DFT results

| compound | space group | case | theory | remark | ω_max(Γ) [cm⁻¹] | experiment |
|---|---|---|---|---|---|---|
| AgCuAl2Se4 | I-42m, No. 121 | - | r2SCAN | without LO-TO splitting | 386 | - |
| BaSrIn4S4Se4 | C222 | at 4 GPa | PET-OMAD-S (machine-learned potential) | without LO-TO splitting | 357 | - |
| Y3ScO6 | R-3, No. 148 | +1% uniaxial strain along [11-20] | r2SCAN | without LO-TO splitting | 631 | - |
| CoCu5 | Cmmm, No. 65 | on the lattice of PdCu5 | PBEsol | without LO-TO splitting | 231 | - |
| La7In | Fm-3m, No. 225 | - | HISS | without LO-TO splitting | 92 | - |
| lithium metaplumbate (Li2PbO3) | C2/c, No. 15 | - | r2SCAN | without LO-TO splitting | 570 | - |
| Sc3MoO6 | R-3, No. 148 | - | r2SCAN+U | without LO-TO splitting | 683 | - |
| W3ZrS8 | P-6m2, No. 187 | - | LDA | without LO-TO splitting | 424 | - |
| Ag2CaSnS4 | I-42m, No. 121 | - | SevenNet-0+D3(BJ) (machine-learned potential) | doubtful: it relaxed to a cell whose proportions differ from the given one's by over 8%; without LO-TO splitting | 325 | - |
| InGa3PBi3 | P3m1 | - | HSE06 | without LO-TO splitting | 309 | - |
| ZnMnIn2O6 | R3, No. 146 | - | r2SCAN+U | without LO-TO splitting | 634 | - |
| SrCa2S3 | P-3m1, No. 164 | - | PBEsol | without LO-TO splitting | 308 | - |
| Ge3C | R-3m | +2.4% biaxial strain in the (0001) plane | r2SCAN | without LO-TO splitting | 638 | - |
| MoMnFeAl | P4mm, No. 99 | - | HSEsol | without LO-TO splitting | 408 | - |
| FePdCu2 | P4mm, No. 99 | +1% uniaxial strain along [100] | PBEsol | without LO-TO splitting | 266 | - |
| SrSe3 | P-421m | - | r2SCAN+rVV10 | without LO-TO splitting | 251 | - |
| Bi4InSe7 | P-3m1, No. 164 | - | r2SCAN+rVV10 | has imaginary modes; without LO-TO splitting | 181 | - |
| ZrCoGa | P-62m, No. 189 | - | r2SCAN | without LO-TO splitting | 240 | - |
| Ta2WB4 | Immm, No. 71 | - | PBEsol | without LO-TO splitting | 812 | - |
| TaAuCuZn | F-43m | - | HSEsol | without LO-TO splitting | 166 | - |
| TiCu3 | Pmmn | - | EAM (force field) | without LO-TO splitting | 285 | - |
| Ti4N2O5 | I4cm | - | PBEsol | without LO-TO splitting | 769 | - |
| inverse spinel nickel ferrite | Imma, No. 74 | - | revPBE+D3 | D3 may have made this false; without LO-TO splitting | 618 | NiFe2O4 (inverse spinel, Fd-3m): highest zone-centre phonon 704 cm⁻¹ (single crystal, 300 K, polarized Raman spectroscopy) |
| Sr2BiCl | R-3m, No. 166 | - | AM05 | without LO-TO splitting | 137 | - |
| hydrogen (H) | I4/mmm, No. 139 | at 2 GPa | rVV10 | without LO-TO splitting | 4395 | H2 (P63/mmc) at ambient pressure: highest zone-centre phonon 4150 cm⁻¹ (coherent Raman spectroscopy of the Q1(0) vibron) |
| Mg2Cd2Hg2TeS5 | C2, No. 5 | +1.5% uniaxial strain along [010] | PBEsol | without LO-TO splitting | 336 | - |
| cesium disulfate (Cs2S2O7) | C2/c, No. 15 | - | r2SCAN | has imaginary modes; without LO-TO splitting | 1280 | - |
| Ti3MoSi2 | P-3m1, No. 164 | - | PET-OMat-S (machine-learned potential) | without LO-TO splitting | 375 | - |
| ZnInGaTe4 | I-4 | - | r2SCAN+rVV10 | without LO-TO splitting | 206 | - |
| ordered Sn0.5Ge1.5C | P3m1, No. 156 | at 5 GPa | LDA | without LO-TO splitting | 679 | - |
| Y3La3Ta2O14 | C2, No. 5 | - | MACE-MPA-0 (machine-learned potential) | without LO-TO splitting | 816 | - |
| zircon-type neodymium vanadate | - | - | r2SCAN | without LO-TO splitting | 898 | highest zone-centre phonon 871 cm⁻¹ (zircon, single crystal, 298 K, A1g, highest Raman-active mode) |